Simulation summary

## germanium selenide (GeSe) (No. 156)
rVV10 results
remark: without LO-TO splitting
highest-frequency Γ mode without LO–TO splitting: 229 cm-1
experiment: GeSe (gamma, hexagonal layered, P63mc): highest zone-centre phonon 269 cm⁻¹ (Raman spectroscopy)

## sodium dipotassium citrate (C₆H₅K₂NaO₇) (No. 2), F-for-O substitution (FO), Wyck. 2i, x/a = 0.41, y/b = 0.09, z/c = 0.2
DFT-HSE06 results
(1+/1-) transition level above the valence band: 2.86 eV
(1+/1-) transition level below the conduction band: 3.38 eV